Calculated properties

- MgAu8 in I4/mmm: DFT (r2SCAN) absorption of a small sphere in water (400 to 700 nm) 31 μm²/μm³, absorption of a small sphere in water (700 to 1350 nm) 1.4 μm²/μm³
- YCuZnAl2 in I4mm: DFT (r2SCAN) formation energy -0.49 eV per atom
- ZnSe in Fm-3m, at 2 GPa: rSCAN computed band gap 0.00 eV; vs observed: ZnSe (F-43m) at ambient pressure: band gap = 2.8 eV (0 K)
- V4Mo3Ru2 in P-3m1: PET-OMAD-S (machine-learned potential) elastic constant C44 116.0 GPa, Poisson's ratio (Hill average) 0.313, longitudinal speed of sound in a polycrystal 6.364 km/s, transverse speed of sound in a polycrystal 3.319 km/s, elastic Debye temperature 461.6 K
- CaV4O4(PO4)4 in P-1: r²SCAN+U gap slope with pressure -15.4 meV/GPa, computed gap slope with log volume 1.73 eV, computed least direct gap slope with log volume 0.47 eV, log moment slope with log volume 0.14, hydrostatic bulk modulus 112 GPa
- CsTa3O6(SeO3)2 in P-3m1: optB86b-vdW volume 15.6 Å³ per atom; vs observed: volume = 15.47 Å³/atom (293 K, diffraction)
- Nb3TeI7 in P3m1: r²SCAN+rVV10 shear modulus 17.9 GPa, Young's modulus 44.4 GPa, Poisson ratio 0.24, density 6.07 g/cm³, hydrostatic bulk modulus 24.2 GPa, universal anisotropy index 2.8
- Sr2Pd4Zn3Ge in P-4m2: DFT (r2SCAN) plasma frequency 4.13 eV, rms Fermi velocity 5.04 ×10⁵ m/s, resistivity times mean free path 16.4 ×10⁻¹⁶ Ω m², lowest plasma frequency 2.75 eV, highest plasma frequency 4.67 eV, resistivity times mean free path along best axis 12.9 ×10⁻¹⁶ Ω m²